Ba12SrO6(O2)7 (space group R-3) by r²SCAN => average volume per atom 18.6 Å3/atom
monoclinic ordered KAlSe$_{1.5}$S$_{0.5}$ (space group #6) by GGA-PBEsol => average volume per atom 31.4 Å3/atom
monoclinic Ti$_{2}$Nb$_{4}$Ga$_{3}$C$_{3}$ (space group #15) by r²SCAN => average volume per atom 14.1 Å3/atom
tetragonal KZr$_{5}$N$_{5}$ (space group #129) by r²SCAN+rVV10 => average volume per atom 17.7 Å3/atom
tetragonal Y$_{2}$Co$_{3}$P$_{4}$ (space group #115) by r²SCAN => average volume per atom 14.9 Å3/atom
trigonal Zr$_{8}$Al$_{4}$C$_{7}$S$_{5}$ (space group #156) by r²SCAN => average volume per atom 15.0 Å3/atom
Cs5H3At2 (space group C2/m) by r²SCAN+rVV10 => average volume per atom 42.7 Å3/atom
zircon-type HoVO$_{4}$ by revPBE => average volume per atom 13.7 Å3/atom [experiment: volume 13.30 Å³/atom (diffraction)]
Sr2MgUS5 (space group Cmc21) by r²SCAN => average volume per atom 24.5 Å3/atom
WTiMo2S8 (space group P-6m2) by r²SCAN+D3(BJ) => average volume per atom 18.2 Å3/atom
orthorhombic Au$_{3}$Li$_{4}$ (space group #71) by r²SCAN => average volume per atom 14.9 Å3/atom
tetragonal W$_{2}$CoRu$_{5}$ (space group #139) by HSE => average volume per atom 13.5 Å3/atom
monoclinic HfV$_{4}$O$_{12}$ (space group #4) by HSE => average volume per atom 18.8 Å3/atom
CaGeO3 (space group C2/c) by GGA-PBEsol => average volume per atom 13.3 Å3/atom [experiment: CaGeO3 (Pnma): volume 10.32 Å³/atom (diffraction)]
Rh3Te4 (space group R-3), no spin by r²SCAN+rVV10 => average volume per atom 23.7 Å3/atom
monoclinic PdAuBi$_{4}$ (space group #14) by PET-OMat-S (machine-learned potential) => average volume per atom 27.7 Å3/atom